We ran r2SCAN on Ba4MgZn intermetallic (space group P4/mmm, No. 123) and found that its volume is 47 Å³ per atom. When copper mercury tin selenide (Cu2HgSnSe4) (space group Pmn2_1, No. 31) is calculated with r2SCAN+rVV10, the elastic constant (C44) is 16.6 GPa, the elastic constant (C55) is 17.9 GPa and the elastic constant (C66) is 19.2 GPa. When CoPO4 (space group Pca21) is calculated with r2SCAN+U shifted to the HSE06 gap, the onset of direct absorption at 1 per μm is 3.05 eV, the calculated onset above band gap is 0.02 eV, the onset of direct absorption at 10 per μm is 3.15 eV, the direct absorption at 589 nm is 0.00 per μm and the efficiency of an ideal solar cell 0.5 μm thick by direct absorption is 4.0 %. When magnesium titanium nitride (MgTiN2) (space group Pnma, No. 62) (calculated at 300 K) is calculated with r2SCAN, the lattice thermal conductivity is 21 W/(m K), the isotopically pure lattice thermal conductivity is 21 W/(m K), the lattice thermal conductivity in 100 nm grains is 11 W/(m K), the lattice thermal diffusivity is 8.3 mm²/s, the isochoric heat capacity is 2.55 MJ/(m³ K) and the heat capacity weighted anharmonic linewidth percent of frequency is 1.8. We ran r2SCAN+U on potassium lithium manganese oxide (K11LiMn4O16) (space group I-42m, No. 121) and found that its nearest neighbours (Mn–O) is 1.69 Å, its nearest neighbours (Li–O) is 1.91 Å and its nearest neighbours (K–O) is 2.62 Å. When TiAuZn intermetallic (space group P6_3/mmc, No. 194) is calculated with r2SCAN (remark: metallic, and in good metals electrons carry most of the heat), the electronic thermal conductivity by Wiedemann Franz at 300 K is 22 W/(m K), the bulk over shear modulus is 2.68, the longitudinal sound speed is 4.28 km/s, the transverse sound speed is 2.14 km/s, the mean sound speed is 2.40 km/s, the Debye temperature is 285 K and the minimum lattice thermal conductivity is 0.76 W/(m K). Measurements on LaRh3B2 (P6/mmm) find an electron–phonon coupling constant of 0.43 (hexagonal kagome-layered structure, by McMillan's formula, heat capacity with McMillan formula). We ran r2SCAN on lanthanum rhodium boride (LaRh3B2) (space group P6/mmm, No. 191) and found that its plasma energy is 5.2 eV, its root mean square Fermi speed is 0.53 ×10⁶ m/s, its states of both spins at Fermi level is 0.49 per eV per atom, its electron phonon coupling lambda is 0.83, its transport electron phonon coupling is 0.88 and its phonon energy below which half of the transport coupling lies is 11 meV. We ran r2SCAN on FeCo6Al5 (space group Cmmm) and found that its electrons per atom (filled shells, Fe 3d) is 6.6, its band centre from the Fermi level (filled shells, Fe 3d) is -3.35 eV, its electrons per atom (filled shells, Co 3d) is 8.0, its band centre from the Fermi level (filled shells, Co 3d) is -1.94 eV, its electrons per atom (filled shells, Al 3p) is 2.4 and its band centre from the Fermi level (filled shells, Al 3p) is -4.21 eV. We ran r2SCAN on cobalt aluminum germanide (Co6AlGe) (space group P4/mmm, No. 123) and found that its mean Bader charge (Co) is -0.29 e, its mean Bader charge (Al) is 1.87 e and its mean Bader charge (Ge) is -0.10 e. When ZnMn4O8 (space group R-3m) is calculated with r2SCAN, the nearest neighbours (Mn–O) is 1.91 Å and the nearest neighbours (Zn–O) is 2.11 Å. When gallium aluminum nitride (GaAlN2) (space group R3m, No. 160) (+1% (10-10) biaxial strain) is calculated with PBEsol, the energy relative to the unstrained cell is 2.670 meV/atom and the mean in-plane stress, positive in tension is 3.871 GPa. We ran PBEsol on a (11-20) slab of gold tin antimonide (Au2SnSb) (space group R-3m, No. 166) (6.1 Å thick) and found that its work function is 4.7 eV. When BaAgInTe3 (space group P21/m) is calculated with r2SCAN+rVV10, the elastic constant (C46) is 0.8 GPa. When a Pt_Ca center in calcium platinum tin oxide (Ca2PtSnO6) (space group P2_1/c, No. 14) is calculated with HSE06 (remark: further charges may be stable), the transition level above valence band (+2/+1) is 0.91 eV, the transition level below conduction band (+2/+1) is 1.85 eV, the transition level above valence band (+1/0) is 1.35 eV and the transition level below conduction band (+1/0) is 1.41 eV. When samarium gallium carbide (Sm3GaC) (space group Pm-3m, No. 221) is calculated with r2SCAN, the nearest neighbours (Sm–C) is 2.49 Å and the nearest neighbours (Sm–Ga) is 3.52 Å. When an Al_Zn center in magnesium zinc selenide (MgZn2Se3) (space group Cc, No. 9) (at (0.0, 0.42, 0.0) on Wyckoff site 4a, growth optimized to form this defect) is calculated with r2SCAN with HSE06 band edges, the formation energy with Fermi level at valence band top (charge +1) is -1.77 eV, the formation energy with Fermi level at valence band top (charge 0) is 0.98 eV and the formation energy with Fermi level at valence band top (charge -1) is 4.44 eV. We ran r2SCAN+U on potassium neptunium tin bromide (K2NpSnBr8) (space group P2/m, No. 10) and found that its field gradient Vzz (K) is 1.31 ×10²¹ V/m², its field gradient's asymmetry (K) is 0.84, its quadrupole coupling size (K) is 1.91 MHz, its highest NQR line (K) is 1.06 MHz, its field gradient Vzz (Sn) is -16.5 ×10²¹ V/m² and its field gradient's asymmetry (Sn) is 0.17. When As2SSb4Te3 (space group Cm, No. 8) is calculated with r2SCAN+D3(BJ), the density is 5.969 g/cm³, the mean distance to the nearest neighbour is 2.643 Å, the lattice constant a is 11.61 Å, the lattice constant b is 4.122 Å, the lattice constant c is 13.32 Å and the β of the conventional cell is 113.4 °. When La6CoIn2Ga intermetallic (space group R-3, No. 148) is calculated with r2SCAN, the energy of formation is -0.4 eV per atom. When MgO6PtSb (space group P-31c, No. 163) is calculated with HSE06, the calculated gap of one spin is 4.37 eV. We ran r2SCAN+rVV10 on amorphous Ge28Sn6Te45Se21 (remark: a learned potential made the glass; its conductivities tend to be high) and found that its Cahill-Pohl minimum thermal conductivity at 300 K is 0.27 W/(m K), its Cahill-Pohl minimum thermal conductivity at high temperature is 0.27 W/(m K), its longitudinal speed of sound is 2.36 km/s and its transverse speed of sound is 1.29 km/s. We ran r2SCAN+rVV10 on GeRhTe3 (space group R-3, No. 148) and found that its mean Bader charge (Rh) is -0.13 e, its mean Bader charge (Ge) is 0.21 e and its mean Bader charge (Te) is -0.03 e. When hexagonal gadolinium disilicide is calculated with r2SCAN, the largest spin moment within a sphere is 7.12 μB. When a V_Si-Sb_Si pair in elemental silicon is calculated with HSE06 (remark: the host may rearrange around v_Si(-2)), the binding energy (positive if they attract) (Sb_Si(+1) + v_Si(-2) → Sb_Si–v_Si(-1)) is 1.65 eV and the binding energy (positive if they attract) (Sb_Si(+1) + v_Si(-2) + e⁻ → Sb_Si–v_Si(-2)) is 1.67 eV.